DFT results

According to HSE06 hybrid DFT, the (110) facet of tetragonal Mg-La compound MgLa2 [P4/mmm, #123] (t_film = 5.3 Å) has a density of states within about 0.2 eV of the Fermi level of 1.291 states/eV per atom. According to DFT (PBEsol), tetragonal Mg-Ce-Sn compound MgCeSn [I4/mmm, #139] (ε_biax = +3% in the (100) plane) has a density of states within about 0.2 eV of the Fermi level of 2.974 states/eV per atom, a spin polarisation near the Fermi level of 78.75 %, a largest spin moment on one atom of 0.816 μB, an energy relative to the unstrained cell of 14.07 meV/atom and a mean in-plane stress, positive in tension of 2.707 GPa. Experimentally, unstrained MgCeSn (Pnma) has an ordered moment of 1.45 μB (for Ce, 2 K, neutron powder diffraction). At the DFT (PBEsol) level, trigonal Al-Sc-Pt-Ga compound AlScPt2Ga2 [P-3m1, #164] (constrained to the MgScPt2Ga2 lattice) shows a density of states within about 0.2 eV of the Fermi level of 0.425 states/eV per atom. According to DFT (PBEsol), the (100) facet of tetragonal Rh-Pd-Cu compound RhPd2Cu5 [I4/mmm, #139] (t_film = 3.8 Å) has a density of states within about 0.2 eV of the Fermi level of 0.905 states/eV per atom.